Computed values

Compound  Symmetry  System  Method  Remark  Result  measured
PtTe₂ (platinum ditelluride)  R3̄m  -  r2SCAN, for the best-conducting or the mean polarisation  -  photon energy at which the interband ε2 reaches 1 for the best-conducting or the mean polarization 0.37 eV  -
Dy₂Mn₁₂P₇  P6̄  -  r2SCAN  -  bulk modulus 89 GPa  -
Pd7InSb2P2  I4/mmm  -  r2SCAN  -  imaginary part of the interband dielectric function at 0.5 eV 67; imaginary part of the interband dielectric function at 0.75 eV 44; imaginary part of the interband dielectric function at 1 eV 42; imaginary part of the interband dielectric function at 1.25 eV 42; imaginary part of the interband dielectric function at 1.5 eV 41; imaginary part of the interband dielectric function at 2 eV 22  -
Hf₃PtS₂Se₆  P2/m  +0.5% uniaxial strain along [010]  PET-OMat-S+D3(BJ) (machine-learned potential)  -  strain energy Es 0.210 meV atom⁻¹; uniaxial stress (tension positive) 0.604 GPa  -
CuGe₄Ho₂O₁₂  P1̄  -  r2SCAN  -  electron band mass 8.40 m₀  -
HfIrMgRh  F4̄3m  -  r2SCAN  -  N_5d(EF) of Hf in states/(eV·Hf atom) 0.16; N_4d(EF) of Rh in states/(eV·Rh atom) 0.16; N_5d(EF) of Ir in states/(eV·Ir atom) 0.072  -
1T-PtSe2  P-3m1  at 300 K  r2SCAN+rVV10  -  κL along a 54 W/(m K); LTC along the b-axis 54 W/(m K); lattice thermal conductivity along the c axis 3.0 W/(m K)  thermal conductivity = 40.42 W/(m K) (in the basal plane, 59 nm thick flake, from Eg mode, optothermal Raman), thermal conductivity = 4.6 W/(m K) (give or take 0.7, along c, at room temperature, by frequency-domain thermoreflectance, on a bulk crystal)
Cr3Si-type Nb₃Rh  -  +1.5% biaxial strain in the (001) plane, other dimensions held  r2SCAN  -  lowest q = 0 optical phonon frequency ν_opt (minus sign if imaginary) 102.3 cm-1  -
C₂Co₃O₁₀Se₂  C2/m  -  r2SCAN+U  -  mean force-constant self-term for Co 172 N/m; mean force-constant self-term for C 857 N/m; mean force-constant self-term for Se 532 N/m; mean force-constant self-term for O 313 N/m  -
CuV6O15  P-1  -  r2SCAN+U  -  magnetic moment per atom 0.0 μ_B/atom  -
Au₂EuSb₂Sr  P3̄m1  -  r2SCAN+rVV10  -  total solar absorptance of an opaque surface 55 %; light transmittance τv of a 10 nm layer 19 %; spectral width of the indefinite-permittivity range 0.00 eV; mean interband ε″ (800–2500 nm) 11  -
stillwellite-type lanthanum borogermanate  P3₁  antisite Ge on the La sublattice (Ge(La)), in the growth that favours it most  r2SCAN with HSE06 band edges  -  E_form (EF at midgap) 2.39 eV  -
BaPb  Cmcm  holes  HSE06+SOC  -  absolute Seebeck coefficient S(T = 300 K) at doping level N = 1e+18 cm⁻³ -6 μV K⁻¹; absolute Seebeck coefficient S(T = 300 K) at doping level N = 1e+19 cm⁻³ -6 μV K⁻¹; absolute Seebeck coefficient S(T = 300 K) at doping level N = 1e+20 cm⁻³ -5 μV K⁻¹; absolute Seebeck coefficient S(T = 300 K) at doping level N = 1e+21 cm⁻³ 1 μV K⁻¹  -
Ni₂SeTaTe  Pnma  (001) surface, no spin  r2SCAN+rVV10  -  work function 4.7 eV  -
Ga₄P₃Sb  Amm2  -  PET-MAD-S 1.6+D3(BJ) (machine-learned potential)  -  lowest q = 0 optical phonon frequency ν_opt (minus sign if imaginary) 52.17 cm-1; average lattice thermal conductivity at 300 K 27.25 W/(m K); directionally averaged lattice thermal conductivity at 300 K without isotope scattering 28.24 W/(m K)  -
As₂Ba₂Ge  P2₁/c  small electron polaron  r2SCAN+rVV10  no self-trapped carrier was found  self-trapping energy EST 0.00 eV  -
HgSe₄Zn₃  P3m1  -  PBEsol  -  atomic volume 24 Å3/atom  -
CaF₆Sn  Fm3̄m  (100) surface, F termination above CaSnF₄, from the bulk band edges  HSE06  -  surface ionisation energy 11.7 eV  -
Bi₃BrSr₄  Pm3̄m  -  r2SCAN+rVV10, from the optical spectrum  -  Drude plasma frequency 2.59 eV  -
ZrCuInGa  Pmmm  -  r2SCAN  -  bulk modulus 111 GPa  -
CuGa₄Sr  Cmcm  -  r2SCAN  -  plasma frequency ωp 5.33 eV; rms band velocity at the Fermi level 8.44 ×10⁵ m/s; figure of merit ρ0λ 15.7 ×10⁻¹⁶ Ω m²; lowest Drude plasma frequency 4.91 eV; ħω_p (max) 5.87 eV; product of bulk resistivity and mean free path (ρ0λ) along the optimal axis 13.7 ×10⁻¹⁶ Ω m²  -
BiIn₂MnS₆  P2₁/m  -  r2SCAN+rVV10  -  bismuth electric field gradient (Vzz) -24.6 ×10²¹ V/m²; Bi-site field-gradient asymmetry parameter 0.45; Bi quadrupolar coupling constant CQ (absolute value) 251 MHz; highest pure quadrupole resonance frequency of bismuth 41.1 MHz; manganese electric field gradient (Vzz) 2.36 ×10²¹ V/m²; Mn-site field-gradient asymmetry parameter 0.33  -
NbS₈Ti₇  P6̄m2  -  PET-MAD-S 1.6 (machine-learned potential)  -  bulk modulus 124 GPa  -
SrYScTe4  P2/m  -  HSE06+SOC  -  S_undoped(600 K) 66 μV K⁻¹; S_undoped(900 K) 6 μV K⁻¹  -